{"formula": "orthorhombic SnSe", "sg": "Pnma, No. 62", "xc": "r²SCAN+rVV10", "formation energy relative to the convex hull [meV atom⁻¹]": 0.0, "cohesive energy [eV atom⁻¹]": 3.56, "ρ [g/cm3]": 6.04, "E_form (SOC) [eV atom⁻¹]": -0.469, "observed": "cohesive energy = 619 kJ/mol (heats of formation), density = 6.18 g/cm³ (theoretical (fully dense) density), formation enthalpy = -83.27 kJ/mol, or -0.4315 eV/atom (298 K, Knudsen effusion mass spectrometry)"}
{"formula": "BaSr4Te5", "sg": "I4/mmm, No. 139", "xc": "r²SCAN+rVV10", "formation energy relative to the convex hull [meV atom⁻¹]": 13, "cohesive energy [eV atom⁻¹]": 4.29, "ρ [g/cm3]": 4.87, "E_form (SOC) [eV atom⁻¹]": -2.034}
{"formula": "CuCrHfS4", "sg": "Cm", "xc": "r2SCAN", "formation energy relative to the convex hull [meV atom⁻¹]": 53, "cohesive energy [eV atom⁻¹]": 4.85, "ρ [g/cm3]": 5.13, "E_form (SOC) [eV atom⁻¹]": -1.200}
{"formula": "C18H11ClN3O4Re", "sg": "P-1, No. 2", "xc": "r²SCAN+rVV10", "formation energy relative to the convex hull [meV atom⁻¹]": 231, "cohesive energy [eV atom⁻¹]": 5.49, "ρ [g/cm3]": 2.17, "E_form (SOC) [eV atom⁻¹]": -0.233}
{"formula": "KNaNpBr6", "sg": "P-31c, No. 163", "xc": "r²SCAN+U", "formation energy relative to the convex hull [meV atom⁻¹]": 2, "ρ [g/cm3]": 3.86}
{"formula": "Sb3TeI4Cl3", "sg": "P3m1, No. 156", "xc": "r²SCAN+rVV10", "formation energy relative to the convex hull [meV atom⁻¹]": 52, "cohesive energy [eV atom⁻¹]": 2.43, "ρ [g/cm3]": 4.53, "E_form (SOC) [eV atom⁻¹]": -0.540}
{"formula": "CsZn2AsH2", "sg": "Cmcm, No. 63", "xc": "r2SCAN", "formation energy relative to the convex hull [meV atom⁻¹]": 19, "cohesive energy [eV atom⁻¹]": 2.16, "ρ [g/cm3]": 4.19}
{"formula": "TiOSCl6", "sg": "P-1, No. 2", "xc": "r²SCAN+U+rVV10", "formation energy relative to the convex hull [meV atom⁻¹]": 0.0, "ρ [g/cm3]": 2.35}